Computed values

NaSr2NpO6 (P21/c, no. 14) | HSE | theoretical direct gap Eg^dir 3.19 eV | theoretical fundamental gap including spin–orbit effects 2.87 eV | theoretical spin-orbit-corrected direct band-gap energy 2.87 eV
LaLu(BO3)2 (P-1, no. 2) | HSE | theoretical direct gap Eg^dir 7.07 eV
BaCaTi2O6 (Amm2) | HSE | theoretical direct gap Eg^dir 4.52 eV | theoretical fundamental gap including spin–orbit effects 3.73 eV | theoretical density 4.80 g cm⁻³ | energy relative to competing phases 22 meV atom⁻¹
LiIn(SeO4)2 (C2/m, no. 12) | HSE | theoretical direct gap Eg^dir 4.47 eV | theoretical fundamental gap including spin–orbit effects 4.43 eV
LiZnP (F-43m, no. 216) | HSE | theoretical direct gap Eg^dir 2.59 eV | theoretical fundamental gap including spin–orbit effects 1.87 eV; vs measured: band gap 2.04 eV (optical measurement at room temperature)
MgScO(BO3) (Pmc21, no. 26) | HSE | theoretical direct gap Eg^dir 5.36 eV
C15H14BrNO3 (P-1) | HSE | theoretical direct gap Eg^dir 3.59 eV | theoretical fundamental gap including spin–orbit effects 3.55 eV
Na3NdY2S6 (C2/m) | HSE (remark: 4f levels left out) | theoretical direct gap Eg^dir 3.53 eV
LaAmZr2O7 (Imma, no. 74) | HSE | theoretical direct gap Eg^dir 3.28 eV
zuktamrurite (FeP2) | HSE | theoretical direct gap Eg^dir 2.05 eV
Ag2InBSe4 (I-4) | GW (G0W0@r²SCAN) | theoretical direct gap Eg^dir 1.66 eV | Z factor at the valence band edge 0.76 | quasiparticle weight at the conduction band minimum 0.79 | theoretical fundamental gap including spin–orbit effects 1.55 eV | theoretical spin-orbit-corrected direct band-gap energy 1.61 eV
La2O2Se (P-3m1, no. 164) | HSE | theoretical direct gap Eg^dir 3.65 eV | theoretical fundamental gap including spin–orbit effects 3.26 eV
BaAs3 (P21/c, no. 14) | HSE | theoretical direct gap Eg^dir 1.79 eV | theoretical fundamental gap including spin–orbit effects 1.55 eV
Mn6O7F5 (Amm2, no. 38) | r²SCAN+U | theoretical direct gap Eg^dir 1.22 eV
wurtzite-stannite Cu2CdGeS4 (Pmn21, no. 31) | HSE06+D3 | theoretical direct gap Eg^dir 1.87 eV; vs measured: band gap 2.05 eV (orthorhombic)
NaLiZn2F6 (C2/c, no. 15) | r²SCAN | theoretical direct gap Eg^dir 5.13 eV